Mn₃VSe₈ (#166) / r²SCAN + spin-orbit coupling / orbital magnetic moment of vanadium with spins along c -0.033 μB / orbital moment μL of V for spins parallel to the a axis -0.038 μB
rhombohedral barium bismuthate (#148), F_O defect, in the growth environment that most promotes this defect / r²SCAN with HSE06 band edges (remark: further charges may be stable) / formation energy for EF in the middle of the band gap 0.62 eV
Cd₂SeS (#115) / HSE06 / computed direct band gap 1.72 eV / computed band-gap energy (incl. SOC) 1.63 eV
TaN (I41md) / r²SCAN / formation energy from the elements -1.30 eV/atom [lab value: TaN (B35 type, P6/mmm): formation enthalpy = -59 kcal/mol (298 K)]
lanthanum gadolinium oxide (#62) / r²SCAN / C44 59.5 GPa / C55 55.7 GPa / C66 65.2 GPa
chalcopyrite LiInS2 (I-42d) / PBEsol (remark: without LO-TO splitting) / maximum zone-center phonon frequency (no LO-TO splitting) 379 cm^-1 [lab value: LiInS2 (Pna21): highest zone-centre phonon = 400.4 cm⁻¹ (single crystal, polarized infrared reflectivity fit)]
Ba4PdAg3 (Pmm2) / r²SCAN / closest Ag–Ag contact distance 2.94 Å / minimum palladium–silver bond distance d_min 2.95 Å / minimum barium–palladium bond distance d_min 3.33 Å / minimum barium–silver bond distance d_min 3.37 Å
CuCr₄SnSe₈ (#216) / r²SCAN / atomic volume 21.9 Å³/atom
MgTiIrGa (#216), valence-band holes / HSE06 + spin-orbit coupling / absolute Seebeck coefficient S(T = 300 K) at doping level N = 1e+18 cm⁻³ 582 μV/K / absolute Seebeck coefficient S(T = 300 K) at doping level N = 1e+19 cm⁻³ 385 μV/K / absolute Seebeck coefficient S(T = 300 K) at doping level N = 1e+20 cm⁻³ 198 μV/K / absolute Seebeck coefficient S(T = 300 K) at doping level N = 1e+21 cm⁻³ 85 μV/K
Cs₂ZnTe₂ (#72) / r²SCAN+rVV10 / G 5 GPa / Young modulus 13 GPa
Na₂CdSnTe₄ (#82), Pb_Sn defect, site fraction 1/4 / TASK / computed electronic gap between occupied and empty levels 1.240 eV
Sc₃Sb₂As (#71) / r²SCAN / mass per unit volume 5.28 g/cm3 / decomposition energy ΔEd (compound minus competing phases) 29 meV per atom / atomization energy per atom 4.59 eV/atom / electronic density of states at the Fermi level N(EF) 0.14 per eV per atom